Simulation summary

Ta-Co-Al compound TaCo2Al [Fm-3m], +0.5% (001) biaxial strain by EAM (force field) => atomic volume 13.7 A^3/atom
Ag-Cu-Al compound AgCuAl [Cc] by PET-OMat-S (machine-learned potential) => atomic volume 14.8 A^3/atom
Y3Pd2Al9 [Immm] by r2SCAN => atomic volume 18.6 A^3/atom
Nb-Mn compound Nb5Mn [Cmmm] by PET-OMat-S (machine-learned potential) => atomic volume 17.1 A^3/atom
SrAg4Ga [Cmmm] by r2SCAN => atomic volume 21.0 A^3/atom
Sc3AsTe [Pnma] by PBEsol => atomic volume 21.4 A^3/atom
Ti-Ag compound TiAg [P-3m1], m/n superlattice, m = 2, n = 2 by PET-OMat-S (machine-learned potential) => atomic volume 17.6 A^3/atom; vs measured: TiAg (P4/mmm): volume 17.17 Å³/atom (diffraction)
tantalum cobalt boride TaCoB [Pmmn] by r2SCAN => atomic volume 10.8 A^3/atom
Au3Ge [I4/mmm] by r2SCAN => atomic volume 17.7 A^3/atom
Ca-Ag-Au-Ga compound Ca6AgAuGa4 [I4/mmm] by PBEsol => atomic volume 23.5 A^3/atom
La-Cu-Zn compound LaCu3Zn2 [P6/mmm] by r2SCAN => atomic volume 16.5 A^3/atom
MoAl4C3 [P-3m1] by r2SCAN => atomic volume 12.3 A^3/atom
ordered Al0.5Ga0.5N [P3m1], m/n superlattice, m = 1, n = 1 by r2SCAN => atomic volume 10.9 A^3/atom
SrAs2O6 [P-31m] by r2SCAN => atomic volume 12.5 A^3/atom
barium cerium nitride BaCeN2 [P6_3/mmc] by r2SCAN => atomic volume 18.4 A^3/atom
radium arsenide RaAs3 [C2/m] by r2SCAN+rVV10 => atomic volume 29.0 A^3/atom
BaMgAsH [P3m1] by WC => atomic volume 21.6 A^3/atom
Ga2SiF6 [Pnnm] by r2SCAN => atomic volume 17.0 A^3/atom
Sr-Mn-In compound SrMnIn3 [Pm-3m], +2% [001] uniaxial strain by PBEsol => atomic volume 26.2 A^3/atom
SnPbGe4S2Te4 [Cm], +3% (001) biaxial strain by HSE06 => atomic volume 28.3 A^3/atom
ordered GaP0.8Sb0.2 [R3m], under 6 GPa pressure by GFN1-xTB (tight binding) => atomic volume 22.0 A^3/atom
magnesium platinum silicide Mg5Pt10Si16 [F-43m] by r2SCAN => atomic volume 16.2 A^3/atom; vs measured: volume 16.01 Å³/atom (diffraction)
Sr-Ca-Zn compound Sr2Ca2Zn [I4/mmm] by r2SCAN => atomic volume 39.9 A^3/atom
In6GaAs6Sb [R3m], +3.6% biaxial strain in the (0001) plane by r2SCAN => atomic volume 30.1 A^3/atom